Calculated properties

- melt-quenched amorphous Ge₅P₁₅Te₄₇S₃₃ (at.%): r2SCAN+rVV10 (remark: a learned potential made the glass; the alloy has partly unmixed) density 4.24 g/cm³
- MgCd2ZnTe4 in I-4: Meep, on r2SCAN with the gap of HSE06 efficiency of a flat lens's zone at 633 nm 78.9 %
- CsNb₄Cl₁₁ in Pmma, no. 51: r2SCAN shifted to the HSE06 gap refractive index at long wavelengths 2.43, electronic permittivity 5.89, refractive index at 589 nm 2.03, birefringence at long wavelengths 0.601, birefringence at 589 nm 1.045, onset of direct absorption at 1 per μm 1.47 eV
- elemental nitrogen in C222₁, no. 20, at p = 1 GPa: vdW-DF3-opt1 computed band gap 6.66 eV [experimental value: N2 (Pa-3): optical gap 8.5 eV (film, 6 K, VUV absorption)]
- Ba₂CaAmO₆ in P2₁/c, no. 14: r2SCAN shifted to the HSE06 gap refractive index at long wavelengths 2.08, electronic permittivity 4.34, refractive index at 589 nm 2.22, birefringence at long wavelengths 0.051, birefringence at 589 nm 0.063, onset of direct absorption at 1 per μm 2.40 eV
- BZO in Imma, no. 74: r²SCAN elastic constant (C11) 288 GPa, elastic constant (C12) 78.0 GPa, elastic constant (C13) 105 GPa, elastic constant (C22) 294 GPa, elastic constant (C23) 86.6 GPa, elastic constant (C33) 280 GPa
- Ba₂AgZn₄Ge₃ in P4̄m2, no. 115, neutral silver vacancy, 40-atom simulation cell, with respect to the elemental phases: PET-OMAD-S (machine-learned potential) formation energy 0.38 eV
- PdCu4Au in P21/m: r²SCAN reflectance (450 nm) 58 %, reflectance (550 nm) 64 %, reflectance (633 nm) 68 %, reflectance (650 nm) 69 %
- Rb2NaU2O7 in Cmcm: r2SCAN+U mean Bader basin volume (Rb) 26.1 Å³, mean Bader basin volume (Na) 10.3 Å³, mean Bader basin volume (U) 14.8 Å³, mean Bader basin volume (O) 16.7 Å³
- Ca₂IrInC in P4/mmm, no. 123: r²SCAN plasma frequency 4.22 eV, rms Fermi velocity 7.70 ×10⁵ m/s, resistivity times mean free path 21.6 ×10⁻¹⁶ Ω m², lowest plasma frequency 3.87 eV, highest plasma frequency 4.38 eV, resistivity times mean free path along best axis 20.4 ×10⁻¹⁶ Ω m²
- C₄H₁₀Co₂Cs₂O₁₂P₄ in P2₁/c, no. 14: r2SCAN+rVV10 field gradient Vzz (Cs) 9.50 ×10²¹ V/m², field gradient's asymmetry (Cs) 0.42, quadrupole coupling size (Cs) 0.788 MHz, highest NQR line (Cs) 0.166 MHz, field gradient Vzz (Co) -1.01 ×10²¹ V/m², field gradient's asymmetry (Co) 0.19
- WPt₃Zn₂ in P4/mmm, no. 123: r²SCAN volume 14.6 Å³ per atom
- Ca2NiIr4P3 in P-4m2: r²SCAN elastic constant (C11) 229 GPa, elastic constant (C12) 166 GPa, elastic constant (C13) 142 GPa, elastic constant (C33) 293 GPa, elastic constant (C44) 64.4 GPa, elastic constant (C66) 89.6 GPa
- TaPd₈Al₂ in C2/m, no. 12: r²SCAN states at Fermi level with spin-orbit coupling 0.47 per eV per atom
- Cd₂HgZnTe₄ in Cm, no. 8: GGA-PBEsol mean electron effective mass 0.03 electron masses
- CdRh₂In in Fm3̄m, no. 225: MACE-MPA-0 (machine-learned potential) (remark: without LO-TO splitting) highest zone-center phonon frequency 165 cm⁻¹